DFT results

* monoclinic Ge3TiO8 (P2/m): DFT-r2SCAN lowest Γ-point phonon frequency excluding acoustic modes (imaginary reported as negative) 129.9 cm-1, direction-averaged CLTE at 300 K 5.360 10⁻⁶/K, macroscopic Grüneisen parameter at 300 K 1.303, constant-pressure heat capacity at 300 K 208.9 J/(mol K), S_298.15 171.7 J/(mol K)
* monoclinic VZn2Al8 (C2/m): DFT-r2SCAN formation energy relative to the convex hull 62 meV atom⁻¹, atomisation energy per atom 3.36 eV per atom, DOS at E_F 0.37 per eV per atom, unenhanced Sommerfeld coefficient γ 9.6 mJ/(mol K²), crystal density 3.90 g cm⁻³
* rhombohedral CaNi2CuGa4 (R-3m): DFT-r2SCAN formation energy relative to the convex hull 101 meV atom⁻¹, atomisation energy per atom 3.67 eV per atom, DOS at E_F 0.39 per eV per atom, unenhanced Sommerfeld coefficient γ 7.36 mJ/(mol K²), crystal density 6.49 g cm⁻³
* Cr2B (I4/mcm): PBEsol+DMFT Sommerfeld coefficient γ 8.199 mJ/(mol K²); vs experiment: Cr2B (Fddd): Sommerfeld coefficient 11.1 mJ/(mol K²) (from 2 to 10 K, from the heat capacity, on a polycrystal)
* monoclinic Ag2PbSbCl8 (P2/m): r2SCAN+rVV10 formation energy relative to the convex hull 73 meV atom⁻¹, atomisation energy per atom 2.83 eV per atom, DOS at E_F 0.25 per eV per atom, unenhanced Sommerfeld coefficient γ 7.0 mJ/(mol K²), crystal density 4.32 g cm⁻³, SOC-corrected formation energy -0.910 eV per atom
* tetragonal Sr2IrN (P4/mmm): r2SCAN+rVV10 formation energy relative to the convex hull 7 meV atom⁻¹, atomisation energy per atom 4.68 eV per atom, DOS at E_F 0.53 per eV per atom, unenhanced Sommerfeld coefficient γ 5.00 mJ/(mol K²), crystal density 5.88 g cm⁻³, SOC-corrected formation energy -0.604 eV per atom
* tetragonal HfTiZnGa (I-4m2): PBEsol+DMFT Sommerfeld coefficient γ 9.032 mJ/(mol K²)
* Hg4Te3Se (Pmn21): r2SCAN+rVV10 formation energy relative to the convex hull 16 meV atom⁻¹, atomisation energy per atom 1.82 eV per atom, DOS at E_F 0.005 per eV per atom, unenhanced Sommerfeld coefficient γ 0.088 mJ/(mol K²), crystal density 7.89 g cm⁻³, SOC-corrected formation energy -0.184 eV per atom
* trigonal Zr3V2CN4 (P3m1): PBEsol+DMFT Sommerfeld coefficient γ 23.35 mJ/(mol K²)
* Ti2Mo4Si5 (Ibam): DFT-r2SCAN atomisation energy per atom 5.59 eV per atom, DOS at E_F 0.56 per eV per atom, unenhanced Sommerfeld coefficient γ 14.4 mJ/(mol K²), crystal density 6.48 g cm⁻³
* monoclinic Co2TeO3 (C2/c): r2SCAN+U vibrational entropy at 50 K 16.2 J/(mol K), vibrational entropy at 100 K 46.8 J/(mol K), vibrational entropy at 200 K 103.8 J/(mol K), vibrational entropy at 298 K 149.4 J/(mol K), vibrational entropy at 600 K 243.0 J/(mol K), vibrational entropy at 1000 K 316.8 J/(mol K)
* tetragonal MnFe2Ni (P4/mmm), under biaxial strain of +1.6% in the (001) plane: PBEsol+DMFT Sommerfeld coefficient γ 46.44 mJ/(mol K²)
* Y2Pd4Al5 (Fmmm): DFT-r2SCAN formation energy relative to the convex hull 48 meV atom⁻¹, atomisation energy per atom 4.74 eV per atom, DOS at E_F 0.29 per eV per atom, unenhanced Sommerfeld coefficient γ 7.7 mJ/(mol K²), crystal density 6.11 g cm⁻³
* tetragonal ZrTaFeRu (P4mm): DFT-r2SCAN formation energy relative to the convex hull 87 meV atom⁻¹, atomisation energy per atom 6.47 eV per atom, DOS at E_F 0.47 per eV per atom, unenhanced Sommerfeld coefficient γ 4.44 mJ/(mol K²), crystal density 11.18 g cm⁻³, SOC-corrected formation energy -0.324 eV per atom
* orthorhombic LuCo (Cmcm): PBEsol+DMFT Sommerfeld coefficient γ 4.506 mJ/(mol K²)
* orthorhombic RbH2PO2 (Pnma): DFT-r2SCAN C_v(50 K) 40.8 J/(mol K), C_v(100 K) 63.0 J/(mol K), C_v(200 K) 76.8 J/(mol K), C_v(298 K) 87.6 J/(mol K), C_v(600 K) 114.6 J/(mol K), C_v(1000 K) 131.4 J/(mol K)
* amorphous Fe56B26Cr18: DFT-r2SCAN (remark: a learned potential made the glass) vibrational entropy at 300 K 2.79 k_B per atom, zero-point energy 53.5 meV atom⁻¹
* chalcopyrite ZnSnP2 (I-42d): r2SCAN, quasi-harmonic to first order, at constant pressure, with the electrons' part, if any r2SCAN-calculated heat capacity Cp at 300 K 90.0 J/(mol K)
* filled skutterudite BaRu4P12: DFT-r2SCAN formation energy relative to the convex hull 32 meV atom⁻¹, atomisation energy per atom 4.66 eV per atom, DOS at E_F 0.21 per eV per atom, unenhanced Sommerfeld coefficient γ 8.5 mJ/(mol K²), crystal density 5.65 g cm⁻³
* GeTiO4 (Cmmm): DFT-PBEsol lowest Γ-point phonon frequency excluding acoustic modes (imaginary reported as negative) 111.0 cm-1, direction-averaged CLTE at 300 K 6.493 10⁻⁶/K, macroscopic Grüneisen parameter at 300 K 1.427, constant-pressure heat capacity at 300 K 109.62 J/(mol K), S_298.15 93.36 J/(mol K)
* hexagonal CaPt2Sn (P6_3/mmc): DFT-r2SCAN formation energy relative to the convex hull 89 meV atom⁻¹, atomisation energy per atom 5.00 eV per atom, DOS at E_F 0.53 per eV per atom, unenhanced Sommerfeld coefficient γ 4.96 mJ/(mol K²), crystal density 11.21 g cm⁻³, SOC-corrected formation energy -0.779 eV per atom
* orthorhombic KLiThSe3 (Cmcm): r2SCAN+rVV10 vibrational entropy at 50 K 34.2 J/(mol K), vibrational entropy at 100 K 91.2 J/(mol K), vibrational entropy at 200 K 173.4 J/(mol K), vibrational entropy at 298 K 227.4 J/(mol K), vibrational entropy at 600 K 328.8 J/(mol K), vibrational entropy at 1000 K 404.4 J/(mol K)
* LaY3Cu2 (P4/mmm): DFT-r2SCAN formation energy relative to the convex hull 37 meV atom⁻¹, atomisation energy per atom 4.14 eV per atom, DOS at E_F 0.95 per eV per atom, unenhanced Sommerfeld coefficient γ 13.44 mJ/(mol K²), crystal density 5.75 g cm⁻³
* rhombohedral AgNiF6 (R-3): r2SCAN+U C_v(50 K) 30.4 J/(mol K), C_v(100 K) 80.8 J/(mol K), C_v(200 K) 142.4 J/(mol K), C_v(298 K) 168.0 J/(mol K), C_v(600 K) 190.4 J/(mol K), C_v(1000 K) 196.0 J/(mol K)